| Crystal | Space group | System | Theory | Net magnetic moment [μB/atom] | measured |
|---|---|---|---|---|---|
| Na5Pd2Tl5 | #12 | - | DFT (r2SCAN) | 0.00 | - |
| Pb4SnS5 | #139 | - | hybrid DFT (HSE06) | 0.00 | - |
| cubic perovskite KMnCl3 | - | -3% biaxial strain in the (111) plane | PBEsol+SOC | 0.00 | - |
| K4Fe3F12 | #12 | - | r2SCAN+U | 0.32 | K4Fe3F12 (R-3m): net moment 0.285 μB/atom (at 10 K, by magnetisation and neutron diffraction, on a powder) |
| MnPd7 | I4/mmm | - | mBEEF | 0.00 | - |
| Ag2CoI4 | #121 | - | r2SCAN+U+rVV10 | 0.00 | - |
| ScMgPt | Cmcm | - | DFT (r2SCAN) | 0.00 | - |
| V2CrNiIr2Al2 | P-4m2 | - | DFT (r2SCAN) | 0.13 | - |
| Sc2Si2O7 | #96 | - | r2SCAN+rVV10 | 0.00 | - |
| Th2Ge3Sb | Cmmm | - | DFT (r2SCAN) | 0.00 | - |
| MnGaF5·2H2O | #74 | - | r2SCAN+U | 0.00 | - |
| CrWF7 | #131 | - | r2SCAN+U+rVV10 | 0.00 | - |